[r2SCAN meta-GGA] antifluorite potassium telluride: cell volume per atom = 45.7 Å^3/atom; vs observed: volume = 45.15 Å³/atom (diffraction)
[DFT (PBEsol)] Nb-W compound NbW (P4/nmm, no. 129), 4 + 4 superlattice: calculated E_gap = 0.00 eV
[a learned potential, quasi-harmonic to first order, on a structure that the potential relaxed and DFT didn't] Ba-Pt-Sn compound BaPt4Sn12 (Im-3, no. 204): orientationally averaged coefficient of linear thermal expansion α at room temperature from a machine-learned interatomic potential = 9.8 10⁻⁶/K, average linear CTE (300–1000 K, MLIP) = 10.0 10⁻⁶/K, MLIP-predicted mode-averaged Gruneisen parameter at room temperature = 1.57, thermal pressure coefficient αK_T at room temperature (MLIP) = 2.58 MPa/K, linear thermal expansion coefficient along the a axis at room temperature from a machine-learning potential = 9.8 10⁻⁶/K, linear thermal expansivity parallel to b at room temperature (machine-learned force field) = 9.8 10⁻⁶/K
[r²SCAN+rVV10 with independent particles and HSE06's gap, where absorption reaches 1 per μm] AgSr2PI2 (P6_3/mmc, no. 194): optical absorption edge taken at α = 1 μm⁻¹ = 1.70 eV
[DFT (PBEsol)] TaMoCN (P3m1): density of states N(E) averaged over approximately EF ± 0.2 eV = 0.259 states/eV per atom, orientationally averaged unscreened plasma frequency = 3.432 eV, in-plane Drude plasma frequency = 3.524 eV, free-carrier plasma energy in the c direction = 3.240 eV, direction-averaged ρλ = 22.92 10⁻¹⁶ Ω m², resistivity–mean free path product in the basal plane = 22.92 10⁻¹⁶ Ω m²
[r2SCAN meta-GGA] rubidium zinc gallium arsenide (RbZn4GaAs4) (I-4m2, no. 119): ΔHf = -0.34 eV atom⁻¹
[PBE+D3] indium disilicate (C2/m, no. 12), +2.4% uniaxial strain along [100]: electron effective mass = 0.35 m_e
[DFT (PBE)] CsKIBr (C2/m): calculated E_gap = 3.72 eV
[r2SCAN meta-GGA] xenotime yttrium phosphate (I4_1/amd, no. 141): calculated Eg (direct) = 6.79 eV; vs observed: band gap = 8.1 eV
[r2SCAN meta-GGA] ZnTeO4 (P2/c): ΔHf = -1.31 eV atom⁻¹
[DFT (PBEsol)] In2AsP system: mixing energy relative to the binary end members = 5.9 meV/atom
[r2SCAN meta-GGA] MnOF (I4_1/a, no. 88): cell volume per atom = 11.3 Å^3/atom
[r²SCAN+D4] As2Te6Cl4 (C2, no. 5): E_latt = 188.7 kJ/mol
[MACE-MPA-0 (machine-learned potential)] rhombohedral perovskite lanthanum aluminate: lowest ω_opt(Γ) (< 0 if imaginary) = 43.73 1/cm
[DD-r²SCANH with spin-orbit coupling] ZnBrCl (Pna2_1, no. 33): calculated E_gap = 6.50 eV
[rev-vdW-DF2] Na2AsS2Cl (Pc): cell volume per atom = 23.0 Å^3/atom
[RPBE] Al2InP2Sb (I-4m2, no. 119): orientationally averaged effective hole mass (harmonic average) = 0.202 m_e
[PET-OMAD-S (machine-learned potential)] scheelite-type calcium molybdate (I4_1/a, no. 88): cell volume per atom = 12.8 Å^3/atom; vs observed: volume = 12.99 Å³/atom (298 K, diffraction)
[r2SCAN meta-GGA] ilmenite-type VCuO3 (R-3, no. 148): cell volume per atom = 9.9 Å^3/atom
[HSE06 hybrid DFT] HfBaRb2Si2O8 (P-3m1, no. 164): magnetic moment = 0.00 μ_B/atom
[DFT-LDA] ordered Ta0.5Nb0.5C (P4/mmm, no. 123): cell volume per atom = 10.7 Å^3/atom
[PBE+D3(BJ)] strontium calcium magnesium silicide (SrCa2MgSi2) (Pmn2_1, no. 31) (remark: doubtful: it includes the strain energy of another functional's geometry): ΔHf = -0.34 eV atom⁻¹
[r²SCAN+rVV10] cobalt nickel antimonide (CoNiSb2) (P-3m1, no. 164): cell volume per atom = 16.6 Å^3/atom
[r2SCAN meta-GGA] Mg-Ir-Sn compound MgIr2Sn2 (P-3m1, no. 164): density = 11.42 g cm⁻³, energy of cohesion = 4.84 eV atom⁻¹, density of states at the Fermi level = 0.37 per eV per atom
[PBE+D3(BJ)] ordered AlSe0.5S0.5 (R3m, no. 160), atomically thin sheet, 4 layers: cleavage energy Ecl = 0.29 J/m^2
[r2SCAN meta-GGA] TiBa2Si2O8 (P4bm, no. 100): modulus of rigidity (G) = 41 GPa, Young's modulus = 106 GPa; vs observed: shear modulus = 43.3 GPa (fresnoite, 298 K, isotropic average)
[HSE06 hybrid DFT] HgCsBrCl2 (P3_221, no. 154): calculated E_gap = 2.44 eV
[r²SCAN+rVV10] Rb2S (Pnma): density = 3.30 g cm⁻³, energy of cohesion = 2.81 eV atom⁻¹; vs observed: Rb2S (Fm-3m): density = 2.91 g/cm³ (293 K), cohesive energy = 191.1 kcal/mol
[HSE06 hybrid DFT] magnesium hafnate (R-3, no. 148): magnetic moment = 0.00 μ_B/atom
[r2SCAN meta-GGA] δ′-LiAl3 (Pm-3m), (111) surface, 14.0 Å film: density of states N(E) averaged over approximately EF ± 0.2 eV = 0.361 states/eV per atom
[GW (G0W0@PBEsol)] Zn2SeTe (P-4m2): calculated E_gap = 1.75 eV; vs observed: ZnSe0.5Te0.5 (alloy, F-43m): band gap = 2.3 eV
[HSE06 hybrid DFT] AlTaO4 (I41md): calculated E_gap = 4.31 eV